crystal	symmetry	system	method	calculated electronic band gap [eV]	measured
calcium niobium oxynitride	P2₁/c	-	HSE06	1.78	CaNbO2N (alloy, Pnma): band gap 2.1 eV (optical absorption edge)
ZnAgBaF₆	C2	-	HSE06	2.89	-
Zn₅Co₆Hf	Cmmm	(010) facet, 12.2 Å film	HSE06	0.00	-
RuBiSbO₆	P-31c	-	HSE06	1.75	-
Bi₃Sr₄Li₄Sb	I4mm	+0.75% uniaxial strain along [100]	r²SCAN	1.05	-
Mo₂ZnMgN₄	P-3m1	-1.2% uniaxial strain along [0001]	HSE06	1.32	-
TaS₂H	R3m	two-dimensional crystal, 1 layer	HSE12	3.62	-
Au₄Y₃La	R-3m	-	r²SCAN	0.00	-
Cs4PdPtH4	Cmmm	-	evGW@r2SCAN	2.73	-
GaNi₆V₃	P2₁/m	-	r²SCAN	0.00	-
CaZnOS	Cmc21	-	HSE06	4.04	CaZnOS (hexagonal, P63mc): band gap 3.7 eV
In₅La₃S₁₂	Ia-3d	-	HSE06	2.51	-
Pt₄CaSr₂Ge₃	P-4m2	-	r²SCAN	0.00	-
KCuUSe3	Cmcm	-	HSE06	2.07	-
GaInSeS	P-3m1	-	r2SCAN+rVV10	1.27	-
BeBa₃O₄	R-3c	-	HSE06	4.26	-
CdCa₄SrTe₆	C2/m	-	HISS+SOC	2.21	-
Al₄Sb₃As	R-3m	-	PBEsol	0.00	-
VTi₃C₂	R-3m	-	HSE06	0.00	-
AlPd₃	Pm-3m	-	mBEEF	0.00	-
KLiTlSb	R3m	-	PBEsol	0.20	-
Pb₂TiBaO₆	P4mm	-	PBEsol0	2.23	-
InTlRb₂Se₄	I-4	-	HSE06	1.63	-
Np₂LiK₃Te₆	C2/m	-	HSE06	1.65	-
Y₄P₃Se	I4/mmm	-	LAK	0.00	-
Mg6ZnCoO8	P4/mmm	-	HSE06	4.29	-
tin difluoride	C2/m	-	HSE06	3.08	-
CdHgZn2Te4	Pm	-1.2% biaxial strain in the (001) plane	HSE06	1.27	-
lithium cyanide	Pnma	-	DD-RSH-CAM	11.04	-
RbIrF6	P-1	-	HSE06	1.98	-
LiCoS4	P21/c	-	r²SCAN	0.32	-
BiZn₃Ca₃P₂H₃	R3	-	DD-RSH-CAM	1.83	-